r2SCAN run on NiAs-type MnSb [P63/mmc] finished: shear modulus of elasticity = 34 GPa, Young's modulus of elasticity = 84 GPa
r2SCAN run on L12 hafnium trialuminide [Pm-3m, #221] finished: shear modulus of elasticity = 74 GPa, Young's modulus of elasticity = 182 GPa
r2SCAN+rVV10 run on OsY4Br4 [C2/c, #15] finished: shear modulus of elasticity = 21.2 GPa, Young's modulus of elasticity = 54.4 GPa, Poisson's ratio σ = 0.28, calculated density = 5.64 g/cc, incompressibility K = 41.0 GPa, universal anisotropy factor AU = 1.4
r2SCAN+rVV10 run on NaSr2La5Zn16Al8 [P4/mmm] finished: shear modulus of elasticity = 32 GPa, Young's modulus of elasticity = 79 GPa
r2SCAN run on indium orthoniobate (InNbO4) [C2/m, #12] finished: shear modulus of elasticity = 46.3 GPa, Young's modulus of elasticity = 127 GPa, Poisson's ratio σ = 0.37, calculated density = 5.26 g/cc, incompressibility K = 165 GPa, universal anisotropy factor AU = 1.3; vs expt.: InNbO4 (P2/c): bulk modulus = 179 GPa (powder, synchrotron X-ray diffraction under pressure)
r2SCAN+rVV10 run on Pt2Sc3 [P-3m1, #164] finished: shear modulus of elasticity = 50 GPa, Young's modulus of elasticity = 131 GPa
r2SCAN run on VMgSiO4 [P4_122, #91] finished: shear modulus of elasticity = 115 GPa, Young's modulus of elasticity = 290 GPa
PBEsol run on Zn2AuMg [I4/mmm, #139] finished: shear modulus of elasticity = 40 GPa, Young's modulus of elasticity = 105 GPa
r2SCAN run on BiAg5S4 [Pmmn, #59] finished: shear modulus of elasticity = 10.0 GPa, Young's modulus of elasticity = 27.4 GPa, Poisson's ratio σ = 0.37, calculated density = 6.71 g/cc, incompressibility K = 31.9 GPa, universal anisotropy factor AU = 1.1
r2SCAN run on BaAgIn3 [I4mm] finished: shear modulus of elasticity = 23.0 GPa, Young's modulus of elasticity = 59.1 GPa, Poisson's ratio σ = 0.28, calculated density = 6.93 g/cc, incompressibility K = 45.3 GPa, universal anisotropy factor AU = 0.43
r2SCAN run on MgCuP2O7 [P-1, #2] finished: shear modulus of elasticity = 46.0 GPa, Young's modulus of elasticity = 112 GPa, Poisson's ratio σ = 0.22, calculated density = 3.50 g/cc, incompressibility K = 48.1 GPa, universal anisotropy factor AU = 2.8
PBEsol run on Th2YH6 [Immm, #71] finished: shear modulus of elasticity = 29 GPa, Young's modulus of elasticity = 79 GPa